Simulation summary

Compound	Space group	Case	Theory	Result	measured
a-Sr₀.₅₈Si₀.₃₇Ta₀.₀₅OxNy (N/(N+O) = 0.34)	-	-	a learned potential	density 4.169 g/cm³; number density 62.875 atoms/nm³; mean coordination of the cations 5.529	-
C₁₀F₈	No. 14	+0.8% uniaxial strain along [010]	r2SCAN+D3(BJ)	volume 12.0 Å³/atom	unstrained C10F8 (P21/c): volume 11.76 Å³/atom (100 K, diffraction)
ordered Mg₁.₅Zn₀.₅Ni	No. 227	-	r2SCAN	formation energy -0.19 eV/atom	-
Cu₃(P₂O₇)₂	No. 2	-	r2SCAN	formation energy -1.74 eV/atom	-
Sc₂VFe₃	No. 194	-	r2SCAN+SOC	spin magnetisation 0.33 T	-
Sr₂Ga₃	No. 63	-	r2SCAN+D3(BJ)	density of states within about 0.2 eV of the Fermi level 0.500 states/eV per atom	-
Y₂Al₃Ge	No. 25	-	r2SCAN	unscreened plasma energy of free electrons 3.66 eV; least unscreened plasma energy over polarisations 3.03 eV; lowest plasmon 14.55 eV; plasmonic quality −ε1/ε2 at 633 nm 0.13; sunlight absorbed by an opaque piece 46 %; daylight through a 10 nm film 23 %	-
brownmillerite Ba₂In₂O₅	-	-	r2SCAN	lattice thermal conductivity along a at 300 K by the Boltzmann equation in r2SCAN 2.74 W/(m K); lattice thermal conductivity along b at 300 K by the Boltzmann equation in r2SCAN 2.64 W/(m K); lattice thermal conductivity along c at 300 K by the Boltzmann equation in r2SCAN 2.96 W/(m K); free path beyond which half of the heat is carried at 300 K by the Boltzmann equation in r2SCAN 45.0 nm; mean lattice thermal conductivity with one isotope of each element at 300 K by the Boltzmann equation in r2SCAN 2.78 W/(m K); share of the heat-carrying phonons' scattering that is by four-phonon collisions at 300 K by the Boltzmann equation in r2SCAN 7.6 %	-